Computed values

According to DFT-r2SCAN, strontium orthogermanate (Sr$_2$GeO$_4$) (Fddd) (temperature: 600 K) has a lattice thermal conductivity (a) of 2.4 W/(m K), a lattice thermal conductivity (b) of 2.9 W/(m K) and a lattice thermal conductivity (c) of 2.5 W/(m K).

According to HSE06+D3(BJ), antimony trioxide (Sb$_2$O$_3$) (P$\bar{1}$) has a calculated smallest direct gap of 4.246 eV. As measured, Sb2O3 (Pccn) has a band gap of 3.32 eV (powder, UV-Vis diffuse reflectance).